hexagonal CsMnF3 [P63/mmc] by r²SCAN+U shifted to the HSE06 gap → long-wavelength index of refraction 1.56, high-frequency relative permittivity 2.42, RI at 589 nm 1.57, static electronic birefringence 0.002, birefringence at 589 nm 0.002, ν_d 74; vs measured: refractive index = 1.527 (powder, at 589 nm, in the basal plane, grain immersion)
tetragonal ScTiGa [P4/nmm] by r2SCAN → optical absorption per unit volume of a small spherical particle in water between 400 and 700 nm 20 μm²/μm³, optical absorption per unit volume of a small spherical particle in water between 700 and 1350 nm 4.6 μm²/μm³
HfTiSn2O6 [R3m] by r2SCAN → V/N 13 Å^3/atom
cubic Y3Au3Sb4 [I-43d], holes by HSE06 + SOC → maximum S²σ/τ at 300 K 13 ×10¹⁰ W/(m K² s), maximum S²σ/τ at 600 K 30 ×10¹⁰ W/(m K² s), maximum S²σ/τ at 900 K 37 ×10¹⁰ W/(m K² s)